Measured properties

compound	volume of the unit cell (experimental) [Å³]
EuAgP (P63/mmc, 6 atoms per cell, diffraction)	134.8